First-principles data

Formula & Symmetry & System & Theory & Result & experimental value \\
\hline
nickel silicide (NiSi2) & #225 & [110] axis strained by +3%, remaining dimensions unchanged & r²SCAN & min. optical phonon freq. at Γ (imag. as negative) 284.1 1/cm; dimensionless electron–phonon coupling λel-ph 0.274; average distance an electron travels between collisions at 300 K 13.55 nm & - \\
C5H5CoN5O3 & P-1 & - & r2SCAN+rVV10 shifted to the HSE06 gap & calculated onset–gap separation (E_onset − E_gap) 0.02 eV; direct absorption edge (α = 10 μm⁻¹) 2.99 eV; direct contribution to the absorption coefficient at 589 nm 0.00 per μm; ideal PCE at 0.5 μm absorber thickness (direct transitions only) 8.5 % & - \\
half-Heusler SnNiTi & - & - & r2SCAN+D4 & incompressibility 140 GPa & bulk modulus 124.9 GPa \\
LaAc3O9 & #2 & spin-restricted & HSE06 & average volume per atom 15.8 Å^3/atom & - \\